| compound | volume of the unit cell [Å³], lab-measured |
|---|---|
| CrSb (NiAs type (B8), P63/mmc, Z = 2) | 80.56 |
| PBr2N (Pnma, Z = 12, diffraction) | 1280 |